## Ba2PdZn3As4 [P-4m2]
r2SCAN+rVV10 results
cell volume per atom: 22.4 Å3/atom

## mullite-type Bi2Ga4O9
r2SCAN meta-GGA results
cell volume per atom: 13.0 Å3/atom
measured: volume = 13.00 Å³/atom (diffraction)